Reported measurements

SmS (metallic, NaCl structure, Fm-3m, Z = 4, single crystal, collapsed surface layer about 2000 A thick, made by mechanical polishing) was studied experimentally, and its unit cell volume equals 183.3 Å³.
As measured, Ag2CoGaF7 (Imma, Z = 4, powder) is found to have a unit cell volume of 581.1 Å³.
As measured, Np2Se5 (P42/nmc, 14 atoms per cell, 100 K, diffraction) is found to have a unit cell volume of 316 Å³.
As measured, Zr3V3O (Fd-3m, Z = 16, hydrogen-free compound) is found to have a unit cell volume of 1803 Å³.